BiZnFeO5 in P21/c was studied in r2SCAN+U, where its largest magnetic moment from the spin density integrated over an atomic sphere equals 3.87 μ_B, its average spin splitting within 1 eV below the valence band maximum equals 0.021 eV and its splitting between spin-up and spin-down bands averaged over the bottom 1 eV of empty states equals 0.049 eV. Within r2SCAN, YTi$_2$In$_4$ in I4/mmm, tetragonal is found to have a largest magnetic moment from the spin density integrated over an atomic sphere of 0.97 μ_B. CaCuCrSe3 in P21/m was studied in r2SCAN, where its largest magnetic moment from the spin density integrated over an atomic sphere equals 2.94 μ_B. Within r2SCAN, La$_2$GaGe in P2$_1$/m, monoclinic is found to have a largest magnetic moment from the spin density integrated over an atomic sphere of 0.18 μ_B. Cr$_7$(PO$_4$)$_6$ in P$\bar{1}$, triclinic was studied in r2SCAN+U, where its largest magnetic moment from the spin density integrated over an atomic sphere equals 3.13 μ_B. Within r2SCAN+U, BiFeO$_3$ in R3m, rhombohedral is found to have a largest magnetic moment from the spin density integrated over an atomic sphere of 3.88 μ_B. In the lab, BiFeO3 (R3c) shows an ordered moment of 3.8 μB (for Fe, approximate). Within r2SCAN, NbCoAl2 in P4/mmm is found to have a largest magnetic moment from the spin density integrated over an atomic sphere of 0.80 μ_B. Within r2SCAN, AlRh2O6 in P42/mnm is found to have a largest magnetic moment from the spin density integrated over an atomic sphere of 0.30 μ_B and an energy change from the most favourable altermagnetic order to the most favourable competing order of -0.3 meV per magnetic atom. CaCrMnC$_2$ in I$\bar{4}$m2, tetragonal was studied in r2SCAN, where its largest magnetic moment from the spin density integrated over an atomic sphere equals 2.14 μ_B. LiTlPu$_2$S$_4$ in Cmcm, orthorhombic was studied in r2SCAN, where its largest magnetic moment from the spin density integrated over an atomic sphere equals 4.71 μ_B. Within r2SCAN+U, NiGaAtO6 in P-31c is found to have a largest magnetic moment from the spin density integrated over an atomic sphere of 1.73 μ_B, an average spin splitting within 1 eV below the valence band maximum of 0.014 eV, a splitting between spin-up and spin-down bands averaged over the bottom 1 eV of empty states of 0.005 eV and an energy change from the most favourable altermagnetic order to the most favourable competing order of 2.2 meV per magnetic atom. Within r2SCAN+rVV10, VWSb in I4/mmm, tetragonal is found to have a largest magnetic moment from the spin density integrated over an atomic sphere of 0.60 μ_B. Within r2SCAN, Y2HfCo2 in Immm is found to have a largest magnetic moment from the spin density integrated over an atomic sphere of 0.82 μ_B. Cr2RuRh in Pmmn was studied in r2SCAN, where its largest magnetic moment from the spin density integrated over an atomic sphere equals 2.59 μ_B and its energy change from the most favourable altermagnetic order to the most favourable competing order equals -176 meV per magnetic atom. Within r2SCAN, MnRhAs in P$\bar{6}$2m, hexagonal is found to have a largest magnetic moment from the spin density integrated over an atomic sphere of 3.94 μ_B. Measurements on MnRhAs (P-62m) find an ordered moment of 3.55 μB (for Mn, roughly, at 6 K, by neutron diffraction). Within r2SCAN+U, Cr$_4$O(PO$_4$)$_2$ in P2$_1$/c, monoclinic is found to have a largest magnetic moment from the spin density integrated over an atomic sphere of 3.12 μ_B and an energy change from the most favourable altermagnetic order to the most favourable competing order of -2.3 meV per magnetic atom.